Simulation summary

crystal  space group  case  theory  remark  result  measured
rhombohedral NaTaN₂  R3̄m  -2.4% isotropic strain within the (112̄0) plane  GLLB-SC  doubtful  electron band mass 0.65 m_e  -
orthorhombic PbBiO₂I  Cmcm  -  DFT (r2SCAN)  -  magnetization M 0.00 Bohr magnetons per atom  -
rocksalt ScSe  -  uniaxially strained by -0.75% along [110]  DFT-PBEsol  -  cell volume per atom 19.6 A^3/atom  unstrained ScSe (Fm-3m): volume = 20.09 Å³/atom (diffraction)
Ba2BiAlO6  Fm-3m  -  DFT (r2SCAN)  -  electron band mass 0.17 m_e  -
2H-SiC  P63mc  -  EDIP (force field)  without LO-TO splitting  ω_max(Γ) 1093 cm⁻¹  SiC (3-layer polytype, F-43m): highest zone-centre phonon = 795 cm⁻¹ (Raman)
orthorhombic CuTe  -  -  r²SCAN+rVV10  -  density 6.99 g/cc; energy relative to competing phases -14 meV atom⁻¹; E_coh 3.39 eV/atom; electronic DOS g(E_F) 0.35 per eV per atom  density = 7.09 g/cm³ (orthorhombic, 298 K), cohesive energy = 578 kJ/mol (heats of formation)
TlPdCl3  Cmcm  -  r²SCAN+rVV10  -  density 5.91 g/cc; energy relative to competing phases 41 meV atom⁻¹; E_coh 3.05 eV/atom  -
tetragonal Sr₂SeO  P4/mmm  -  DFT-PBEsol  -  bulk modulus B 56 GPa  -
trigonal AgS  P3₂  -  DFT (r2SCAN)  -  density 5.44 g/cc; energy relative to competing phases 65 meV atom⁻¹; E_coh 2.95 eV/atom  -
CsCl-type CaHg  Pm3̄m  -  DFT (LDA)  -  C44 34.75 GPa; isotropic Poisson ratio (VRH) 0.280; longitudinal wave velocity of the polycrystalline aggregate 3.211 km/s; v_t (polycrystal) 1.776 km/s; elastic-constant Debye temperature T_D 202.7 K  -
2H-Ag  -  -  DFT (r2SCAN)  -  density 10.34 g/cc; energy relative to competing phases 4 meV atom⁻¹; E_coh 2.87 eV/atom; electronic DOS g(E_F) 0.27 per eV per atom  Ag (Fm-3m): density = 10.51 g/cm³ (99.9% Ag), cohesive energy = 3 eV per atom (sublimation energy)
tetragonal LiZnAl₂  P4/mmm  -  DFT (r2SCAN)  -  logarithmic average phonon frequency ω_log in r2SCAN 21.5 meV; intrinsic London penetration depth calculated with r²SCAN 27 nm; clean-limit coherence length (r2SCAN) 2822 nm; r2SCAN-calculated λ × mean-squared phonon energy 283 meV²  -
rhombohedral Cs₂Zn₃ZrF₁₂  R3̄m  +2.4% isotropic strain within the (0001) plane  DFT (r2SCAN)  -  lattice parameter along the a axis 7.574 Å; density 4.128 g/cc; avg. NN distance r_NN 2.138 Å; shortest Zn nearest-neighbour distance 2.007 Å  -
trigonal Ga₂PAs  P3m1  fixed Al₂PAs cell  revTPSS  -  theoretical band gap 0.91 eV  unstrained Ga2PAs (alloy, F-43m): band gap = 2.0 eV (300 K)
zinc-blende GaP  F-43m  +1.6% biaxial strain in the (001) plane  PET-OMAD-S (machine-learned potential)  -  strain energy per atom 3.637 meV atom⁻¹; mean biaxial stress (tension positive) 1.823 GPa  -
rhombohedral Ba₂Mg(BO₃)₂  R3̄m  -  DD-r²SCANH with spin-orbit coupling  -  theoretical band gap 8.38 eV  -
imiterite (Ag2HgS2)  P21/c  -  DFT (r2SCAN)  -  magnetization M 0.00 Bohr magnetons per atom  -
monoclinic PdPtCl₄  Pc  sheet, 1L  PBE+D3(BJ)  -  energy of cleavage 0.37 J/m²  -
monoclinic CuFe₂O₄  P2₁/m  -  DFT (r2SCAN)  -  density 5.33 g/cc; energy relative to competing phases 55 meV atom⁻¹; E_coh 4.88 eV/atom  CuFe2O4 (tetragonal spinel, I41/amd): density = 5.35 g/cm³ (slow cooled)
cubic CsK₂Sb  Fm3̄m  -  PBE0@PBE  -  theoretical band gap 2.18 eV  band gap = 1.0 eV (cubic, p-type photocathode)
orthorhombic LaBi₂SbO₆  Cmc2₁  -  DFT-PBEsol  -  cell volume per atom 15.1 A^3/atom  -
SeO2  P42/mbc  -  r²SCAN+rVV10  -  enthalpy of formation -0.75 eV/atom  formation enthalpy = -230.1 kJ/mol (298 K)
hexagonal TbPt₃Be₂  P6/mmm  -  DFT-PBE  -  cell volume per atom 15.2 A^3/atom  -
Li₄Al₃Si₃O₁₂Br sodalite  -  -  r²SCAN+rVV10  -  static dielectric constant κ 5.0  -